Calculated properties

Compound & Space group & Case & lab value & Theory & Remark & Result \\
\hline
BePbAs$_{2}$ & R3m, rhombohedral & - & - & DFT-PBE & - & volume 24.2 Å³/atom \\
InOCl & P4/nmm, tetragonal & - & InOCl (Pmmn): density 4.64 g/cm³ & HSE06+D3 & - & calculated least direct gap 2.20 eV; density 6.07 g/cm³; energy above competing phases 172 meV/atom \\
TiMnP & Pnma & double counting: fixed, kelvin: 600 & - & PBEsol+DMFT at 600 K with a fixed double counting, paramagnetic & - & paramagnet's gap by DMFT 0.0 eV; paramagnet's largest lasting local moment along one axis by DMFT 1.5 μB; largest instantaneous local moment along one axis by DMFT 2.39 μB \\
ZrGe$_{2}$O$_{6}$ & R3, rhombohedral & - & - & DFT-r2SCAN & - & energy of formation -2.35 eV/atom \\
wurtzite ZnO & P63mc & - & volume 11.90 Å³/atom (293 K, diffraction) & DFT-PBEsol & - & volume 11.9 Å³/atom \\
Co & - & (0001) film, about 8 Å thick, with Cu for the outermost Co & - & DFT-PBEsol & - & density of states within about 0.2 eV of the Fermi level 0.542 states/eV per atom; spin polarisation near the Fermi level -34.42 %; largest spin moment on one atom 1.569 μB \\
LiC$_{6}$(10$\bar{1}$0) slab & P6/mmm, hexagonal & 3.7 Å film & - & DFT-PBE & - & work function 6.19 eV \\
TaNbCo4In2 & P4/mmm & - & - & DFT-r2SCAN & - & volume 14.4 Å³/atom \\
MnFeW$_{2}$Si$_{4}$ & Pmc2$_{1}$, orthorhombic & 2 + 2 superlattice & - & RPBE & doubtful: it includes the strain energy of another functional's geometry & energy of formation -0.03 eV/atom \\
Y$_{2}$Mg$_{4}$Cd$_{2}$Te & I4/mmm, tetragonal & - & - & r²SCAN, for the best-conducting or the mean polarisation & - & energy of the lowest plasmon for the best-conducting or the mean polarisation 12.75 eV \\
NbPdZn$_{2}$ & Fm$\bar{3}$m, cubic & - & - & r²SCAN, for the best-conducting or the mean polarisation & above a zero of ε1 at 0.22 eV that is too damped to count & energy of the lowest plasmon for the best-conducting or the mean polarisation 13.28 eV \\
wurtzite ZnS & P63mc & -3% biaxial strain in the (11-20) plane & unstrained ZnS (P63mc): volume 19.81 Å³/atom (diffraction) & PET-OMat-S+D3(BJ) (machine-learned potential) & - & volume 18.9 Å³/atom \\